trigonal B2 Ga1 N2 P1 in P3m1, No. 156; MACE-MPA-0 (machine-learned potential); cell volume per atom: 10 Å3/atom
Hf3NbC4 in Pm-3m; DFT (LDA); cell volume per atom: 12 Å3/atom
rhombohedral Cd1 F6 Sn1 in R3̄, No. 148; DFT-r2SCAN; cell volume per atom: 15 Å3/atom [experimental value: volume = 15.06 Å³/atom (diffraction)]
tetragonal Mg4 S1 Se2 Te1 in I4̄2m, No. 121; r2SCAN+rVV10; cell volume per atom: 27 Å3/atom
tetragonal Ag1 Mn1 Te2 in I4̄2d, No. 122; DFT-r2SCAN; cell volume per atom: 31 Å3/atom
cubic Fe1 Rh2 S4 in Fd3̄m, No. 227; DFT-r2SCAN; cell volume per atom: 17 Å3/atom
Si2GeSn in Pmm2, +2.25% biaxial strain in the (001) plane; PET-OMAD-S (machine-learned potential); cell volume per atom: 24 Å3/atom
Re6Co6Be in R-3m; DFT-r2SCAN; cell volume per atom: 12 Å3/atom
rhombohedral Ba2 In1 Ir3 in R3̄m, No. 166; DFT-r2SCAN; cell volume per atom: 22 Å3/atom
cubic Ba2 Mg1 Mo1 O6 in Fm3̄m, No. 225; DFT-HSE06; cell volume per atom: 13 Å3/atom
Ag in Im-3m; DFT-r2SCAN; cell volume per atom: 17 Å3/atom [experimental value: Ag (Fm-3m): volume = 16.87 Å³/atom (diffraction)]
La2Ni2Cl in C2/m; DFT-r2SCAN; cell volume per atom: 24 Å3/atom
white tin (Sn); DFT-PBEsol; cell volume per atom: 27 Å3/atom [experimental value: volume = 27.05 Å³/atom (diffraction)]
B2 ScPd; PET-OMAD-S (machine-learned potential); cell volume per atom: 17 Å3/atom [experimental value: volume = 17.69 Å³/atom (diffraction)]
trigonal Al1 In1 N2 in P3m1, No. 156, -1.2% isotropic strain within the (101̄0) plane; CHGNet 0.3.0 (machine-learned potential); cell volume per atom: 13 Å3/atom
tetragonal Li1 Ni2 P2 in I4/mmm, No. 139; DFT-PBE; cell volume per atom: 13 Å3/atom [experimental value: volume = 13.04 Å³/atom (diffraction)]
cubic Co3 N1 Rh1 in Pm3̄m, No. 221; DFT-PBE; cell volume per atom: 11 Å3/atom
rock-salt PbS; DFT (LDA); cell volume per atom: 25 Å3/atom [experimental value: volume = 25.91 Å³/atom (150 K, diffraction)]
IrO2 in P42/mnm, at 4.5 GPa; PET-MAD-S 1.6 (machine-learned potential); cell volume per atom: 10 Å3/atom [experimental value: IrO2 (P42/mnm) at ambient pressure: volume = 10.68 Å³/atom (diffraction)]
hexagonal Ge1 Th1 Zn1 in P6₃/mmc, No. 194; DFT-PBE; cell volume per atom: 22 Å3/atom
Mo(OH)3·H2O in P1; r2SCAN+U+rVV10; cell volume per atom: 8 Å3/atom
orthorhombic B4 Mo2 Ti1 in Immm, No. 71; DFT-r2SCAN; cell volume per atom: 10 Å3/atom
Tl2MnVCl6 in Fm-3m; DFT-PBE; cell volume per atom: 25 Å3/atom
tetragonal O4 Ti1 Zr1 in I4̄m2, No. 119; DFT-PBEsol; cell volume per atom: 13 Å3/atom
monoclinic Cu1 Sc1 Se1 Te1 in P2₁/m, No. 11; DFT-HSE06; cell volume per atom: 25 Å3/atom
L12 ScAl3 in Pm-3m, at 5 GPa; DFT (LDA); cell volume per atom: 15 Å3/atom
baddeleyite-type TiO2 in P21/c; PET-OMAD-S (machine-learned potential); cell volume per atom: 10 Å3/atom [experimental value: volume = 8.68 Å³/atom (diffraction)]
tetragonal Be4 Co3 La1 Pt1 in I4mm, No. 107; DFT-r2SCAN; cell volume per atom: 12 Å3/atom
trigonal Al1 N2 Sc1 in P3m1, No. 156; PET-MAD-S 1.6 (machine-learned potential); cell volume per atom: 12 Å3/atom
ScInN2 in P3m1, +2.4% biaxial strain in the (0001) plane; DFT-PBE; cell volume per atom: 16 Å3/atom
orthorhombic Ba1 Bi1 Cs1 in Pnma, No. 62; r2SCAN+rVV10; cell volume per atom: 49 Å3/atom
orthorhombic C4 Ta3 Zr1 in Pmmm, No. 47; PET-MAD-S 1.6 (machine-learned potential); cell volume per atom: 12 Å3/atom